Simulation summary

At the DFT-PBEsol level, rhombohedral barium hydride nitride (Ba₂NH) (space group R3̄m) ((0001) plane strained biaxially by -0.5%) shows a c33 of 57.58 GPa, a c44 of 19.70 GPa, a strain energy E_s of 0.391 meV per atom, an average in-plane stress (tensile positive) of -0.431 GPa, a Hill-averaged Poisson ratio of 0.261 and a polycrystalline longitudinal sound velocity of 3.568 km s⁻¹.
According to DFT-r2SCAN, cubic iron(II) orthogermanate (Fe₂GeO₄) (space group Fd3̄m) has a maximum local magnetic moment of 3.46 μ_B, a μ_0M of 1.27 T and a magnitude of the spin polarization at the Fermi level of 99 %. In experiments on it, the ordered moment is 3 μB (for Fe, give or take 0.1, in a non-coplanar order with six propagation vectors, by neutron diffraction, on a single crystal).
At the full matrix elements in PBEsol, on HSE06's bands level, NaNbS2 (space group P63/mmc) (carriers: electrons) shows an electron mobility μ_e (full matrix elements) of 130 cm2/V·s.
At the DFT-r2SCAN level, orthorhombic HgSCN (space group Pnnm) shows a volume of 22.4 Å3/atom.
At the DFT (LDA) level, tetragonal ordered Mg₀.₅Cd₀.₅S (space group P4̄m2) shows a volume of 22.9 Å3/atom.
According to GW (G0W0 from PBE), ZnO (space group F-43m) (at 1.5 GPa) has a theoretical direct band gap of 1.845 eV. Experimentally, ZnO (zinc blende, F-43m) at ambient pressure has a band gap of 3.27 eV.
At the DFT-r2SCAN level, Tc4CoGe3 (space group P4/mmm) (remark: the magnetic order is undecided) shows a maximum local magnetic moment of 1.07 μ_B, a μ_0M of 0.00 T, a magnitude of the spin polarization at the Fermi level of 0.0 % and a ferromagnetic stabilization energy relative to the lowest competing magnetic order of -0.5 meV per magnetic atom.
At the DFT-r2SCAN level, orthorhombic Ni₂CoS₄ (space group Imma) shows a volume of 14.6 Å3/atom.